Calculated properties

r²SCAN run on V₂RuB₂ [Cmmm], (010) face finished: vacuum work function = 3.69 eV
r²SCAN run on MgIn₄Ga [C2/m] finished: bare Drude plasma energy = 8.59 eV, smallest principal Drude plasma energy ħω_p = 8.34 eV, energy of the lowest-lying plasmon = 11.55 eV, −ε′/ε″ (633 nm) = 2.5, fraction of incident sunlight absorbed by an opaque specimen = 10 %, visible light transmittance of a 10 nm film = 13 %
HSE run on K3AsP2 [C2/c], -0.8% uniaxial strain along [100] finished: calculated Eg (direct) = 1.148 eV
GGA-PBEsol run on Sc2AlF9 [P-3m1], -2.4% biaxial strain in the (0001) plane finished: V/N = 14.4 A^3/atom
GGA-PBEsol run on Y2Fe17C3 [R-3m] finished: electron-phonon mass enhancement parameter λ of minority-spin carriers = 1.07, transport EPC parameter in the minority spin channel = 1.06
AM05 run on Fe₄CoAl, (110) film, around 8 angstroms thick, outermost aluminum swapped out for gallium finished: density of states N(E) averaged over approximately EF ± 0.2 eV = 0.897 states/eV per atom, near-EF spin polarization = -46.33 %, largest local magnetic moment (spin contribution) = 2.745 μB
r²SCAN run on ordered Mg₀.₅Zn₀.₅Pt [P4/mmm] finished: interband contribution to ε2 at 3 eV = 11, interband contribution to ε2 at 5 eV = 6.3
r2SCAN+rVV10 with HSE06 band edges run on C₁₄H₁₃N₅O₅ [P1̄], Cl substituting for O, Wyckoff position 2i (0.38, 0.73, 0.93), chemical potentials set by the decomposition products finished: defect formation energy of the +1 charge state for EF at the valence band edge = 0.21 eV, defect formation energy of the 0 charge state for EF at the valence band edge = 1.10 eV, defect formation energy of the -1 charge state for EF at the valence band edge = 2.86 eV
r2SCAN+U+rVV10 run on K2PbMnI6 [R-3] finished: ab-plane effective electron mass = 0.79 mₑ, me*[001] = 0.67 mₑ
r²SCAN run on LaBiO₂Se [P2₁/m], uniaxial [001] strain of +1.5% finished: longest La bond length in the first coordination shell = 2.431 Å, mean strain normal to the load axis = -0.496 %
r²SCAN run on MgPdAuZn [Pmmm] finished: density of states at the Fermi level = 0.32 per eV per atom
HSE run on ordered CdS₀.₆Se₀.₄ [I4̄m2], uniaxial [001] strain of -1% (remark: without LO-TO splitting) finished: highest phonon wavenumber at q = 0 (without LO–TO splitting) = 281 1/cm
r²SCAN run on PbSb [P6₃/mmc] finished: magnetic moment = 0.00 μB per atom
r2SCAN+rVV10 and r2SCAN run on K3AsS3 [P213] (remark: signs depend on the cell's orientation) finished: piezoelectric coefficient d14 = 1.3 pC/N
r²SCAN run on Cs₃CuF₆ [P1̄], external pressure of 4 GPa finished: lowest ω_opt(Γ) (< 0 if imaginary) = 40.38 1/cm
SCAN run on ordered Mg₀.₅Zn₀.₅S₀.₇₅Te₀.₂₅ [P3m1], external pressure of 2 GPa finished: V/N = 22.4 A^3/atom
r²SCAN run on Ag₂Zn(CO₃)₂ [R3̄] finished: energy separation between the two highest valence bands = 0.04 eV
SOGGA run on Na₄Ni₃Pd₃ [Cm] finished: magnetic moment = 0.16 μB per atom
r²SCAN run on La₂Co₃RuGe₄ [P4̄m2] finished: closest Co–Ge contact distance = 2.36 Å, closest Ru–Ge contact distance = 2.39 Å, closest La–Ge contact distance = 3.24 Å
r2SCAN+rVV10 run on BaCd₂P₂ [P3̄m1] finished: Vzz(Ba) = -2.24 ×10²¹ V/m², Ba-site field-gradient asymmetry parameter = 0.00, absolute value of the nuclear quadrupole coupling constant of barium = 12.8 MHz, highest-frequency Ba NQR line = 6.39 MHz, Vzz(Cd) = 2.64 ×10²¹ V/m², Cd-site field-gradient asymmetry parameter = 0.00
r²SCAN run on LiCuTe [P4/nmm] finished: V/N = 19.1 A^3/atom
r2SCAN+rVV10 run on CsMnBiCl₆ [P312], (112̄0) face, 6.8 Å thick (remark: doubtful: it includes the strain energy of another functional's geometry) finished: surface energy γ = 0.17 J m⁻²
MACE-MPA-0 (machine-learned potential) run on Zn2OS [I-42d], -3.6% biaxial strain in the (100) plane finished: V/N = 15.3 A^3/atom
GGA-PBEsol run on NbMo₇ [P4/mmm] finished: V/N = 15.5 A^3/atom
PET-OMat-S+D3(BJ) (machine-learned potential) run on CuIn₂AsSe₂ [I4̄m2] finished: V/N = 25.7 A^3/atom
GGA-PBEsol run on Ti₃Si [Cmcm] finished: bulk modulus = 133 GPa
Boltzmann equation in PET-MAD, on a structure that the potential relaxed and DFT didn't run on lead aluminate [P2₁], temperature: 300 finished: isotropic average of the lattice thermal conductivity κl at 300 K from MLP-based BTE calculations = 1.75 W m⁻¹ K⁻¹, maximum directional lattice thermal conductivity κ_lat at T = 300 K (BTE with MLIP force constants) = 1.85 W m⁻¹ K⁻¹, lattice thermal conductivity along the least conductive direction at 300 K (BTE, machine-learned potential) = 1.61 W m⁻¹ K⁻¹, MLIP-based Boltzmann-transport lattice thermal conductivity anisotropy (highest/lowest direction) at 300 K = 1.15, MLIP-BTE average κ_lat at 300 K with no isotope scattering = 1.75 W m⁻¹ K⁻¹, phonon ⟨Γ/ω⟩ at 300 K (MLIP, BTE) = 2.91 %
r²SCAN run on Ni₃AuAl₂ [P4/mmm] finished: CIE 1976 lightness = 79, CIELAB a* (+ red, − green) = 0.00, CIELAB b* = 8, C*ab = 8
HSE run on PbHfS₃ [Pm3̄m] finished: V/N = 23.9 A^3/atom; vs expt.: PbHfS3 (Pnma): volume = 23.40 Å³/atom (diffraction)
rev-vdW-DF2 run on CuHg₂AlS₄ [I4̄] (remark: without LO-TO splitting) finished: highest phonon wavenumber at q = 0 (without LO–TO splitting) = 420 1/cm
r2SCANh run on Sn₅Ge₃Si₆ [P1] finished: calculated largest energy gap near the Fermi level = 0.658 eV, calculated HOMO-LUMO gap = 0.658 eV
r2SCAN+rVV10 with HSE06 band edges run on A15 Nb₃Au (100) on an orthorhombic Sr₂Sn (100) substrate (remark: this method failed a lab check: a barrier's change between two metals on one substrate) finished: ΦBn = -0.0509 eV, ΦBp = 0.579 eV